[r2SCAN meta-GGA] tetragonal ZrTiZnAl (P4mm): energy above hull = 70 meV/atom, cohesive energy = 4.20 eV/atom, states at Fermi level = 0.58 per eV per atom, unenhanced Sommerfeld coefficient = 5.48 mJ/(mol K²), density = 5.55 g/cm³
[r2SCAN meta-GGA] orthorhombic Zr3CoN (Cmcm): energy above hull = 0.0 meV/atom, cohesive energy = 6.28 eV/atom, states at Fermi level = 0.43 per eV per atom, unenhanced Sommerfeld coefficient = 5.10 mJ/(mol K²), density = 7.12 g/cm³
[PBEsol+DMFT] HfTiZr6 (Cmmm): electronic heat capacity coefficient γ = 29.840 mJ/(mol K²)
[PBEsol+DMFT] cubic YPd2 (Fd-3m): electronic heat capacity coefficient γ = 2.586 mJ/(mol K²)
[PBEsol+DMFT] tetragonal BaRuPF (P4/nmm), +1% [100] uniaxial strain: electronic heat capacity coefficient γ = 3.520 mJ/(mol K²)
[PBEsol+DMFT] rhombohedral ZrTiFeAl3 (R3m): electronic heat capacity coefficient γ = 28.512 mJ/(mol K²)
[DFT (PBEsol)] orthorhombic CdSnBiSb (I2_12_12_1): lowest optical phonon at the zone centre (negative if imaginary) = 20.98 cm⁻¹, mean linear thermal expansion coefficient at 300 K = 2.339 10⁻⁶/K, mean Grüneisen parameter at 300 K = 0.244, heat capacity at constant pressure at 300 K = 97.36 J/(mol K), entropy at 298.15 K = 194.52 J/(mol K)
[r2SCAN meta-GGA] Hf3NiP2 (Pnma): energy above hull = 43 meV/atom, cohesive energy = 6.21 eV/atom, states at Fermi level = 0.44 per eV per atom, unenhanced Sommerfeld coefficient = 6.18 mJ/(mol K²), density = 11.24 g/cm³, formation energy with spin-orbit coupling = -1.129 eV/atom
[r2SCAN+rVV10] BaZr2Bi2 (I4/mmm): energy above hull = 105 meV/atom, cohesive energy = 4.48 eV/atom, states at Fermi level = 0.58 per eV per atom, unenhanced Sommerfeld coefficient = 6.80 mJ/(mol K²), density = 7.85 g/cm³, formation energy with spin-orbit coupling = -0.603 eV/atom
[PBEsol+DMFT] TaMoRu3Rh3 (P-6m2): electronic heat capacity coefficient γ = 16.032 mJ/(mol K²)
[r2SCAN meta-GGA] B2 HfPt: energy above hull = 212 meV/atom, cohesive energy = 7.03 eV/atom, states at Fermi level = 0.71 per eV per atom, unenhanced Sommerfeld coefficient = 3.34 mJ/(mol K²), density = 17.03 g/cm³, formation energy with spin-orbit coupling = -0.998 eV/atom [observed: HfPt (phase not stated): formation enthalpy -226.7 kJ/mol (crystal structure not reported)]
[r2SCAN+U] monoclinic AlVW2O8 (P2/c): isochoric heat capacity (50 K) = 20 J/(mol K), isochoric heat capacity (100 K) = 68 J/(mol K), isochoric heat capacity (200 K) = 160 J/(mol K), isochoric heat capacity (298 K) = 215 J/(mol K), isochoric heat capacity (600 K) = 272 J/(mol K), isochoric heat capacity (1000 K) = 289 J/(mol K)
[r2SCAN meta-GGA] Ca3Ga3Si (C2/m): energy above hull = 99 meV/atom, cohesive energy = 3.28 eV/atom, states at Fermi level = 0.52 per eV per atom, unenhanced Sommerfeld coefficient = 8.54 mJ/(mol K²), density = 3.61 g/cm³
[r2SCAN meta-GGA] CaZn10Al2 (Fmmm): energy above hull = 50 meV/atom, cohesive energy = 1.98 eV/atom, states at Fermi level = 0.22 per eV per atom, unenhanced Sommerfeld coefficient = 6.8 mJ/(mol K²), density = 6.07 g/cm³
[r2SCAN+rVV10] glassy SnAsSbTe (atomic ratio Sn:As:Sb:Te = 8:50:12:30) (remark: a learned potential made the glass): vibrational entropy at 300 K = 5.36 k_B per atom, zero-point energy = 22.2 meV/atom
[PBEsol+DMFT] tetragonal Zr2RuPt3Si4 (P-4m2), at 15 GPa: electronic heat capacity coefficient γ = 7.66 mJ/(mol K²)
[r2SCAN meta-GGA] tetragonal La5Ge2Bi (I4/mcm): energy above hull = 17 meV/atom, cohesive energy = 4.62 eV/atom, states at Fermi level = 0.77 per eV per atom, unenhanced Sommerfeld coefficient = 14.56 mJ/(mol K²), density = 6.83 g/cm³, formation energy with spin-orbit coupling = -0.898 eV/atom
[r2SCAN meta-GGA] cubic ordered Zn4As2.5P0.5 (F-43m): energy above hull = 91 meV/atom, cohesive energy = 2.25 eV/atom, states at Fermi level = 0.35 per eV per atom, unenhanced Sommerfeld coefficient = 5.81 mJ/(mol K²), density = 5.45 g/cm³
[r2SCAN meta-GGA] tetragonal ErSF (P4/nmm): vibrational entropy (50 K) = 6.3 J/(mol K), vibrational entropy (100 K) = 22.8 J/(mol K), vibrational entropy (200 K) = 56.7 J/(mol K), vibrational entropy (298 K) = 81.9 J/(mol K), vibrational entropy (600 K) = 131.4 J/(mol K), vibrational entropy (1000 K) = 168.9 J/(mol K)
[r2SCAN meta-GGA] tetragonal AgCu2SiSe4 (I-42m): energy above hull = 10 meV/atom, cohesive energy = 3.51 eV/atom, states at Fermi level = 0.86 per eV per atom, unenhanced Sommerfeld coefficient = 16.24 mJ/(mol K²), density = 5.49 g/cm³
[r2SCAN meta-GGA] orthorhombic Sc4SnSiN (Cmcm): energy above hull = 76 meV/atom, cohesive energy = 5.23 eV/atom, states at Fermi level = 0.75 per eV per atom, unenhanced Sommerfeld coefficient = 12.39 mJ/(mol K²), density = 4.20 g/cm³, formation energy with spin-orbit coupling = -1.113 eV/atom
[r2SCAN meta-GGA] Y6InSi2 (Immm): energy above hull = 9 meV/atom, cohesive energy = 4.67 eV/atom, states at Fermi level = 0.61 per eV per atom, unenhanced Sommerfeld coefficient = 12.96 mJ/(mol K²), density = 4.88 g/cm³
[PET-OMAD-S (machine-learned potential)] orthorhombic NiAl (Pmmn): lowest optical phonon at the zone centre (negative if imaginary) = 127.0 cm⁻¹, mean linear thermal expansion coefficient at 300 K = 13.43 10⁻⁶/K, mean Grüneisen parameter at 300 K = 1.911, heat capacity at constant pressure at 300 K = 45.48 J/(mol K), entropy at 298.15 K = 50.86 J/(mol K) [observed: NiAl (CsCl type, Pm-3m): standard entropy 12.93 cal/(mol K) (298 K); NiAl (Pm-3m): linear thermal expansion coefficient 15.3 10⁻⁶/K (mean up to 1000 C), heat capacity 45.9 J/(mol K) (300 K)]
[r2SCAN+U] monoclinic InWO2 (C2/m): vibrational entropy (50 K) = 16.0 J/(mol K), vibrational entropy (100 K) = 40.4 J/(mol K), vibrational entropy (200 K) = 80.4 J/(mol K), vibrational entropy (298 K) = 111.6 J/(mol K), vibrational entropy (600 K) = 174.8 J/(mol K), vibrational entropy (1000 K) = 224.4 J/(mol K)